Calculated properties

TaPO2N2 (C2/c, #15) | r2SCAN+rVV10 | volume 10 Å³ per atom
cubic lithium zinc antimonide | r2SCAN+rVV10 | volume 21 Å³ per atom
rock-salt sodium chloride, uniaxially strained by +0.8% along [110] | PBEsol | volume 22 Å³ per atom; vs expt.: unstrained NaCl (Fm-3m): volume = 21.99 Å³/atom (293 K, diffraction)
PrPtSi (P63/mmc) | PBE | volume 22 Å³ per atom
LuB2C (P4/mbm, #127) | r²SCAN | volume 10 Å³ per atom
TlLuS2 (R-3m) | r2SCAN+rVV10 | volume 25 Å³ per atom
CaY2HfO6 (Cmm2) | HSE06 | volume 15 Å³ per atom
AgBiS2 (R-3m) | HSE06 | volume 22 Å³ per atom; vs expt.: AgBiS2 (P-3m1): volume = 22.79 Å³/atom (diffraction)
BaTiN2 (P4/nmm, #129) | r2SCAN+rVV10 | volume 16 Å³ per atom
Hf2Zr2Cu (I4/mmm, #139), spin-unpolarized | PBE | volume 21 Å³ per atom
La3Nb2N6 (I4/mmm, #139) | r²SCAN | volume 15 Å³ per atom; vs expt.: volume = 15.17 Å³/atom (155 K, diffraction)
AcGaAlH (P3m1, #156) | r²SCAN | volume 20 Å³ per atom
ordered Ba0.5Ca0.5TiO3 (R3m, #160) | r²SCAN | volume 12 Å³ per atom
Tl2SrTe2 (R-3m, #166) | r2SCAN+rVV10 | volume 36 Å³ per atom
Y2Sc2Pb2C (I4/mmm, #139) | r²SCAN | volume 23 Å³ per atom
trivanadium pentoxide (V3O5) (Cmcm, #63) | r²SCAN | volume 11 Å³ per atom; vs expt.: V3O5 (C2/c): volume = 10.17 Å³/atom (diffraction)